Within r2SCAN with HSE06 band edges, Zr on the La site in LaMg2NbN4 [Pmn2_1, orthorhombic] (remark: further charges may be stable) is found to have a transition level ε(+1/0) measured from the VBM of 2.91 eV.
cubic CaO (100)/rhombohedral Ba3W2O9 (11-20) was studied in r2SCAN+rVV10, where its interface separation energy equals 0.543 J m-2, its shortest interatomic distance across the interface equals 2.59 angstrom and its interface dipole potential step ΔV equals 0.787 eV.
Rb3KRh2O6 [C2/m] was studied in r2SCAN meta-GGA, where its hole effective mass m_h* at 4° from [100] equals 25 mₑ.
Within r2SCAN shifted to the HSE06 gap, Al4B6O15 [R3] is found to have a refractive index at 589 nm (E ⊥ c) of 1.59 and a RI at 589 nm (along c) of 1.62.
TlMoHBr6 [C2, monoclinic] was studied in r2SCAN+U+rVV10, where its electron effective mass m_e* at 2° from a equals 9.2 mₑ and its m_e*[010] equals 41 mₑ.
L12 NbRh3(311) (7.0 Å film) was studied in DFT-LDA (remark: doubtful: it includes the strain energy of another functional's geometry), where its γ_surf equals 3.41 J m-2.
FrGdW2O8 [C2/c, monoclinic] was studied in r2SCAN+U, where its minimum W–O interatomic distance equals 1.78 angstrom, its minimum Gd–O interatomic distance equals 2.35 angstrom and its minimum Fr–O interatomic distance equals 2.99 angstrom.
C7H9N [Fdd2] (at 0.5 GPa) was studied in r2SCAN+D3(BJ), where its volume equals 8.6 Å³ per atom. In the lab, C7H9N (Fdd2) at ambient pressure shows a volume of 9.48 Å³/atom (120 K, diffraction).
Sr3NiFe2O9 [P-3m1, trigonal] was studied in r2SCAN+U, where its real part of the dielectric function at 633 nm equals 2.7 and its imaginary part of the dielectric function at 633 nm equals 4.2.
1L arsenene/AuIn2 (111) was studied in r2SCAN+rVV10, where its rigid work of separation equals 0.499 J m-2, its interlayer spacing at the contact equals 2.67 angstrom, its WF of the contact equals 4.23 eV and its vacuum-level shift ΔE_vac upon sheet adsorption equals 0.0731 eV.
Within r2SCAN meta-GGA, LuRhF6 [Fm-3m, cubic] is found to have a Lu-site V_zz of 0.00 ×10²¹ V/m², a Rh-site V_zz of 0.00 ×10²¹ V/m², a F-site V_zz of 15.8 ×10²¹ V/m² and a F-site field-gradient asymmetry parameter of 0.00.
Within r2SCAN meta-GGA, BiTi8O7 [Cmmm, orthorhombic] is found to have a Θ_CW of 62 K.
Within r2SCAN meta-GGA, Ag3AuZn4 [I4/mmm, tetragonal] is found to have an absorption cross section per particle volume (C_abs/V) for a small sphere immersed in water, 400 to 700 nm of 22 μm²/μm³ and an absorption cross section per particle volume (C_abs/V) for a small sphere immersed in water, 700 to 1350 nm of 1.0 μm²/μm³.
GaAlNP [P3m1] (on the lattice of GaAlNAs) was studied in DFT (PBEsol), where its lowest zone-center optical phonon frequency (negative if imaginary) equals 73.75 cm-1.
AgZn2AlS4 [I-42m, tetragonal] was studied in r2SCAN meta-GGA, where its avg. on-site spring constant k of Ag equals 56 N/m, its avg. on-site spring constant k of Zn equals 101 N/m, its avg. on-site spring constant k of Al equals 209 N/m and its avg. on-site spring constant k of S equals 156 N/m.
Within r2SCAN+rVV10, Ca5MgSe6 [C2/m, monoclinic] is found to have a C46 of 8.0 GPa.